Within r²SCAN, tetragonal SrMgSbF (No. 129) is found to have a computed bandgap energy of 1.54 eV.

Within r²SCAN+rVV10, orthorhombic Ti₃Si (No. 63) is found to have a computed bandgap energy of 0.00 eV.

Within GGA-PBEsol, rhombohedral Mg₂Zn₃S₂Te₃ (No. 160) is found to have a computed bandgap energy of 0.60 eV.

monoclinic LaY₄LuO₉ (No. 8) was studied in GGA-PBEsol, where its computed bandgap energy equals 3.77 eV.

Within LDA, tetragonal Al₅P₂AsBi₂ (No. 119) (lattice fixed to that of Al₅P₂AsSb₂) is found to have a computed bandgap energy of 0.39 eV.

Within HSE, TlYSiS4 (P21/m) is found to have a computed bandgap energy of 3.39 eV.

In3GaP3As (Cm) (+1.2% biaxial strain in the (001) plane) was studied in HSE, where its computed bandgap energy equals 1.02 eV.

CsBa2Pd2Si15 (R3) was studied in r²SCAN, where its computed bandgap energy equals 0.00 eV.

cubic Li₁₀B₁₄O₂₅Cl₂ (No. 196) was studied in HSE, where its computed bandgap energy equals 8.30 eV.

Within HSE12s, tetragonal Pt₂SSe (No. 115) is found to have a computed bandgap energy of 1.55 eV.

ZnSnBi2 (I-42d) was studied in r²SCAN, where its computed bandgap energy equals 0.00 eV.

Within HSE, cubic RaBa₃O₄ (No. 221) is found to have a computed bandgap energy of 3.12 eV.

a trigonal GaB₂P₂Sb(112̄0) slab (No. 156) (7.2-Å-thick slab) was studied in HSEsol, where its computed bandgap energy equals 0.88 eV.

Within SOGGA, monoclinic Na₂CdGeSe₃Te (No. 8) (lattice fixed to that of Ag₂CdGeSe₃Te) is found to have a computed bandgap energy of 0.82 eV.

SnZr3STe7 (P3m1) (-3.6% biaxial strain in the (0001) plane) was studied in HSE, where its computed bandgap energy equals 0.00 eV.

monoclinic Li₄FeSbO₆ (No. 5) was studied in r²SCAN+U, where its computed bandgap energy equals 2.77 eV.

Within HSE, hexagonal CeCoSnH₂ (No. 194) is found to have a computed bandgap energy of 0.00 eV.

Within HSE, monoclinic K₂Na₂ThO₄ (No. 12) is found to have a computed bandgap energy of 3.36 eV.

Within HSE, orthorhombic Tl₂SrThCl₈ (No. 47) is found to have a computed bandgap energy of 4.29 eV.

Within r²SCAN, tetragonal Li₄Cu₂TaVS₈ (No. 115) is found to have a computed bandgap energy of 1.62 eV.

Experimentally, C40H24S2 (P-1) has an optical gap of 1.81 eV (film, UV-vis absorption onset). C40H24S2 (P-1) was studied in HSE, where its computed bandgap energy equals 1.26 eV.

Within DD-RSH-CAM, monoclinic H₈NC₃Cl (No. 14) is found to have a computed bandgap energy of 9.34 eV.

monoclinic La(SH)₂Br (No. 11) was studied in HSE, where its computed bandgap energy equals 3.68 eV.

Within r²SCAN, tetragonal Sc₈Sb (No. 139) is found to have a computed bandgap energy of 0.00 eV.